Computed values

HSE06+D3 gives BaTi₅O₁₁ in P2₁/c, #14 (remark: of the electrons alone, at long wavelengths) a refractive index of 2.22 and a birefringence of 0.0624.
revPBE gives scheelite-type LiGdF₄ (remark: of the electrons alone, at long wavelengths) a refractive index of 1.54 and a birefringence of 0.0439.
When PrScO3 (Pnma) is measured, the refractive index is 2.15 (film, at 400 nm, ellipsometry). revPBE+D3 gives PrScO₃ in Pnma, #62 (remark: of the electrons alone, at long wavelengths) a refractive index of 2.22 and a birefringence of 0.0590.
r2SCAN0, of the electrons alone, at long wavelengths predicts that Mg2Hf3O8 in P4332 has a refractive index of 1.807 and a birefringence of 0.000.
Measurements on NaBrO3 (P213) find a refractive index of 1.6168 (cubic, at 589 nm). PBE0 predicts that NaBrO₃ in P2₁3, #198 (remark: of the electrons alone, at long wavelengths) has a refractive index of 1.57 and a birefringence of 0.000.
When CsI (Pm-3m) is measured, the refractive index is 1.7876 (CsCl structure, at 589 nm, 298 K). B3LYP predicts that CsCl-type CsI in Pm-3m (remark: of the electrons alone, at long wavelengths) has a refractive index of 1.69 and a birefringence of 0.000.
PBE0, of the electrons alone, at long wavelengths gives Mg₈Sc₁₅AlO₃₂ in R3̄m, #166 a refractive index of 1.856 and a birefringence of 0.011.